First-principles data

γ-LiFeO2 [I41/amd] by r2SCAN+U → mass per unit volume 4.40 g/cm³ [measured: LiFeO2 (cubic, Fm-3m): density = 4.368 g/cm³ (single crystal)]
LuYSnI2 [P2/m] by DFT (r2SCAN) → mass per unit volume 5.89 g/cm³, ΔE vs. competing phases 9 meV atom⁻¹, E_coh 4.08 eV per atom
KHgBi [P4/nmm] by r2SCAN with spin-orbit coupling → E_inv (r2SCAN, negative for inverted bands) -0.52 eV
NiCuAl2 [P4/mmm] by DFT (PBEsol) → cell volume per atom 12.2 Å³/atom
rock-salt LaS, under biaxial strain of -1.6% in the (001) plane by DFT (PBEsol) → DOS near E_F (about ±0.2 eV) 0.537 states/eV per atom, mean magnitude of the group velocity on the Fermi surface 7.243 10⁵ m/s, free-carrier plasma energy averaged over all directions 5.985 eV, in-plane Drude plasma frequency 6.048 eV, c-axis Drude plasma frequency 5.857 eV, direction-averaged ρλ 10.85 10⁻¹⁶ Ω m²
Hf2NbN3 [P-3m1] by DFT (PBEsol) → mass per unit volume 12.25 g/cm³, average nearest-neighbor distance ⟨d_NN⟩ 2.219 angstrom, a-axis lattice constant 3.162 angstrom, c-axis length 7.698 angstrom, avg. NN distance at the Nb site (6 neighbors) 2.231 angstrom
YThSbTe [R3m] by DFT (r2SCAN) → mass per unit volume 7.67 g/cm³, ΔE vs. competing phases 37 meV atom⁻¹, E_coh 5.02 eV per atom, DOS at the Fermi level 0.63 per eV per atom
NaFeF4 [P-3] by DFT (r2SCAN) → mass per unit volume 3.31 g/cm³, E_coh 4.27 eV per atom [measured: NaFeF4 (NaNbO2F2 type, P21/c): density = 3.28 g/cm³ (single crystal, measured density)]
TiSnSb [Fddd] by DFT (r2SCAN) → mass per unit volume 7.31 g/cm³, ΔE vs. competing phases 49 meV atom⁻¹, E_coh 3.83 eV per atom, DOS at the Fermi level 0.52 per eV per atom
B2 AgBr by DFT (r2SCAN) (remark: without LO-TO splitting) → maximum zone-center phonon frequency (no LO-TO splitting) 35 cm^-1 [measured: AgBr (Fm-3m): highest zone-centre phonon = 79 cm⁻¹ (290 K, far-infrared reflection)]
KBiF6 [R-3] by DFT (r2SCAN) → mass per unit volume 3.94 g/cm³, ΔE vs. competing phases 18 meV atom⁻¹, E_coh 3.42 eV per atom
Cs2BiCl3F2 [Cmcm] by r2SCAN+rVV10 → magnetic moment 0.00 Bohr magnetons per atom
RbNaMoO4 [P3] by DFT (r2SCAN) → formation energy -2.24 eV per atom
Ba(PF6)2 [P-1] by DD-r2SCANH with spin-orbit coupling → calculated E_g 14.63 eV
zinc-blende ZnS by DFT-LDA → VRH Poisson's ratio 0.315, speed of sound (longitudinal, polycrystalline) 5.602 km s⁻¹, polycrystalline shear wave velocity 2.912 km s⁻¹, elastic-constant Debye temperature T_D 366.6 K [measured: Poisson's ratio = 0.318 (zincblende, polycrystal, CVD multispectral grade), longitudinal speed of sound = 5.31 km/s (sphalerite), transverse speed of sound = 2.78 km/s (from the shear modulus and density), Debye temperature = 315 K (zincblende)]
ScPd2Ga [Fm-3m] by DFT (PBEsol) (remark: without LO-TO splitting) → maximum zone-center phonon frequency (no LO-TO splitting) 238 cm^-1